Calculated properties

Crystal	Theory	Atomic volume [Å³/atom]	experiment
CF4 phase II	rVV10	12.6	volume = 13.32 Å³/atom (diffraction)